## hexagonal V5Ge3 (P63/mcm)
r2SCAN results
volume: 14 Å³ per atom
experimental value: volume 14.23 Å³/atom (diffraction)

## tetragonal K2Cu4Co2S5 (I4/mmm)
PBEsol results
energy of formation: -0.5 eV per atom

## tetragonal Zr2TiAgN (P4/mmm)
r2SCAN results
interband ε2 (0.5 eV): 27
interband ε2 (0.75 eV): 26
interband ε2 (1 eV): 25
interband ε2 (1.25 eV): 27
interband ε2 (1.5 eV): 26
interband ε2 (2 eV): 20

## CoIr2 (Immm)
r2SCAN results
site moments (Co): 1.77 μB

## cubic Rb2WBr6(111) surface (Fm-3m), 11.9 Å film
r²SCAN+SOC results
remark: doubtful: it includes the strain energy of another functional's geometry
surface energy: 0.1 J/m²

## Zn2Cd2S2SeTe (Fmm2)
HSE06 results
median energy of the optical transitions: 6.215 eV

## Ti6Al2O (Fm-3m)
r2SCAN results
plasma frequency: 0.64 eV
rms Fermi velocity: 1.79 ×10⁵ m/s
resistivity times mean free path: 245 ×10⁻¹⁶ Ω m²

## rhombohedral ordered Mg0.5Cd0.5O (R-3m)
r2SCAN results
remark: without LO-TO splitting
top optical phonon: 518 cm⁻¹

## orthorhombic InGa2AlP4 (Amm2), neutral antisite P on the Ga sublattice (PGa) (site 1 of 2), 32-atom cell, from the pure elements
MACE-MPA-0 (machine-learned potential) results
defect formation energy: 2.1 eV

## SrY2O4 (Cmcm), electrons
r²SCAN + SOC results
Seebeck coefficient at 600 K (doping 1e+18 per cm³): -554 μV/K
Seebeck coefficient at 600 K (doping 1e+19 per cm³): -357 μV/K
Seebeck coefficient at 600 K (doping 1e+20 per cm³): -171 μV/K
Seebeck coefficient at 600 K (doping 1e+21 per cm³): -50 μV/K

## junction between LaScO3 and AgNb0.5Ta0.5O3 (substrate: PbTiO3(001))
a dielectric-dependent hybrid + SOC results
remark: this method failed a lab check: barrier for electrons
electron barrier from the first layer into the second: -2.816 eV

## Zr2MoPd (P4/mmm)
r2SCAN results
volume: 18 Å³ per atom

## tetragonal SrEuTiO4 (I4mm), 151Eu nuclear gamma resonance (NGR) spectrum
r2SCAN results
isomer shift against EuF3 (Eu): -10.5 mm/s
quadrupole coupling (Eu): -13.86 mm/s
field gradient Vzz (Eu): -11.0 ×10²¹ V/m²
field gradient's asymmetry (Eu): 0.00

## cubic Zn3BeTe4 (P-43m), antisite Zn on the Te sublattice (ZnTe), in the growth that favours it most
r²SCAN+rVV10 with HSE06 band edges results
formation energy with Fermi level at valence band top (charge -4): 12.42 eV

## C13H7Cl2FO2 (P21)
r²SCAN+rVV10 shifted to the HSE06 gap results
refractive index at long wavelengths: 1.81
electronic permittivity: 3.28
refractive index at 589 nm: 1.87
birefringence at long wavelengths: 0.373
birefringence at 589 nm: 0.427
Abbe number: 19

## monoclinic La2PdPt (P21/m)
r2SCAN results
states at the Fermi level: 0.72 per eV per atom